Computed values

formula  symmetry  case  theory  remark  calculated E_gap [eV]  observed
ScAl2Si  I-4m2  -  DFT (PBEsol)  -  0.0  -
MgCu2SiTe4  I-42m, no. 121  -  HSE06 hybrid DFT  -  1.6  -
C16H16CuN2S4  P21/c  -  HSE06 hybrid DFT  -  2.0  -
Zn2Pb4S3Se3  C2/m, no. 12  -  HSEsol  -  0.6  -
europium dicarbide  I4/mmm, no. 139  -  HSE12s  doubtful  1.0  -
cubic rubidium hexabromotellurate(IV)  -  -  HSE06 hybrid DFT  -  2.7  optical gap = 2.19 eV (optical)
Mg4Ca4Si3Ge  I4mm, no. 107  -  SOGGA11  -  0.4  -
Ca2BaF  Fd-3m, no. 227  -  r2SCAN+rVV10  -  0.0  -
HgCdP4  P21/c  -  HSE06 hybrid DFT  -  1.0  -
LiCuPdLa  R3m, no. 160  +1.2% shear strain between [11-20] and [1-100]  r2SCAN meta-GGA  -  0.0  -
ScNa2AsSe2S2  P2/m, no. 10  -  HSE06 hybrid DFT  -  1.8  -
Na3F2Cl  P-3m1, no. 164  -  AM05  -  4.0  -